Computed values

crystal, space group, case, experimental value, method, remark, result
Cs5CuO2Te, "P4/mmm, no. 123", -, -, TPSSh, -, calculated bandgap energy 1.75 eV
ScTa2Al4, "I4/mmm, no. 139", "Zr_Ta center, site fraction 1/8", -, DFT-r2SCAN, -, substitution energy E_sub 0.14 eV
Cs2TeI4Br2, "I4/mmm, no. 139", -, -, r2SCAN+rVV10, -, magnitude of e²qQ/h at the Br site 287 MHz; highest zero-field quadrupole resonance frequency of the Br nuclei 144 MHz
Co4NiCu3, R-3m, -, -, EAM (force field), -, mean atomic volume 11.3 Å³/atom
Dy3Ni6Si2, "Im-3m, no. 229", -, -, DFT-r2SCAN, "metallic, and in good metals electrons carry most of the heat", Pugh's ratio B/G 1.74; longitudinal acoustic velocity 5.05 km/s; transverse elastic wave velocity v_t 2.88 km/s; average speed of sound 3.20 km/s; θ_D 386 K; κ_min 0.99 W m-1 K-1
V7Zn, "I4/mmm, no. 139", -, -, DFT-PBEsol, -, N(E) within ~0.2 eV of E_F 1.391 states/eV per atom; shear modulus (VRH average) 41.62 GPa; VRH-averaged elastic modulus E 116.2 GPa; C11 254.4 GPa; C12 150.3 GPa; C13 153.0 GPa
ScRhTe, F-43m, -, -, DFT-r2SCAN, -, total magnetic moment per atom 0.00 μB/atom
AgAl, "Pmma, no. 51", -, AgAl (R-3m): volume 17.18 Å³/atom (diffraction), DFT-r2SCAN, -, mean atomic volume 16.3 Å³/atom
Ag2InAlSe2S2, "C2, no. 5", (10-1) surface plane, -, DFT-r2SCAN, perhaps lowered by a distortion, surface energy γ 0.58 J m⁻²
LiMg2ReN4, "Pmn2_1, no. 31", -, -, DFT-r2SCAN, -, phonon cut-off frequency ν_max 981 cm⁻¹; mean phonon frequency 427 cm⁻¹; Θ_D from the first moment of the phonon DOS 818 K; widest phononic band gap 183 cm⁻¹; zero-point energy correction 79.3 meV atom⁻¹; c_v at 298 K 0.471 J/(g K)
laitakarite (Bi4Se2S), -, -, -, "HSE06 with spin-orbit coupling, spins along c", -, HSE06+SOC band gap 0.00 eV
BaZn2, "C2/m, no. 12", -, -, DFT-r2SCAN, -, "plasma frequency 2.33 eV; r.m.s. Fermi speed 3.65 ×10⁵ m/s; electrical resistivity times electron MFP 36.8 ×10⁻¹⁶ Ω m²; ω_p,min 1.49 eV; maximum Drude plasma frequency 2.72 eV; resistivity scaling figure of merit ρλ for the best axis 28.8 ×10⁻¹⁶ Ω m²"
magnesium silicide (Mg2Si), "Fm-3m, no. 225", "N_Si center, in the growth environment that most promotes this defect", -, r2SCAN with HSE06 band edges, -, E_form (E_F at midgap) 2.58 eV
Sc3Fe2Ga6, Pnma, -, -, DFT-r2SCAN, -, number of electrons in occupied 3d states per Sc atom 1.9; mean energy of the filled scandium 3d states measured from the Fermi level -1.88 eV; number of electrons in occupied 3d states per Fe atom 6.8; mean energy of the filled iron 3d states measured from the Fermi level -2.46 eV; number of electrons in occupied 4s states per Ga atom 1.1; mean energy of the filled gallium 4s states measured from the Fermi level -6.92 eV
KErMo2O8, "Pbcn, no. 60", -, -, DFT-r2SCAN, -, Pugh's ratio B/G 2.02; longitudinal acoustic velocity 3.60 km/s; transverse elastic wave velocity v_t 1.97 km/s; average speed of sound 2.20 km/s; θ_D 263 K; κ_min 0.68 W m-1 K-1
NaAgO2, "Pmmm, no. 47", -, -, TPSS, -, m_e* 0.61 m_0
LiNiN, "P4/mmm, no. 123", -, -, DFT-r2SCAN, -, mass per unit volume 4.05 g/cm³; E_coh per atom 3.82 eV per atom; N(E_F) 0.307 per eV per atom
Nb2Ir2InSb, "I-42d, no. 122", -, -, DFT-r2SCAN, -, hole effective mass m_h* in the (001) plane 0.30 m_0; effective hole mass along the crystallographic c axis 1.1 m_0
Co2Ir3, "R-3m, no. 166", -, -, DFT-r2SCAN, -, bulk modulus B_0 299 GPa
MgAlVS4, "Imma, no. 74", -, -, r2SCAN shifted to the HSE06 gap, -, "refractive index for 589 nm light polarised parallel to the a-axis 3.10; b-axis refractive index at 589 nm 2.47; n (E ∥ c, λ = 589 nm) 2.40"
LiGdCu2As2, P-3m1, -, -, DFT-HSE06, -, calculated bandgap energy 0.00 eV
Nb2Ni3S8, Pbam, -, -, DFT-r2SCAN, -, average QTAIM atomic volume of Ni 11.1 Å^3; average QTAIM atomic volume of Nb 11.7 Å^3; average QTAIM atomic volume of S 23.4 Å^3
Zr2Zn2InGa, "P-6m2, no. 187", -, -, DFT-r2SCAN, -, electric field gradient (EFG) V_zz at zirconium nuclei -11.1 ×10²¹ V/m²; electric field gradient asymmetry η at the zirconium nucleus 0.00; magnitude of e²qQ/h at the Zr site 47.4 MHz; highest zero-field quadrupole resonance frequency of the Zr nuclei 14.2 MHz; electric field gradient (EFG) V_zz at indium nuclei 7.91 ×10²¹ V/m²; electric field gradient asymmetry η at the indium nucleus 0.00
MgMnV(PO4)2F2, P-1, -, -, r2SCAN+U, -, elastic tensor component C45 2.4 GPa; elastic tensor component C46 9.2 GPa; elastic tensor component C56 3.9 GPa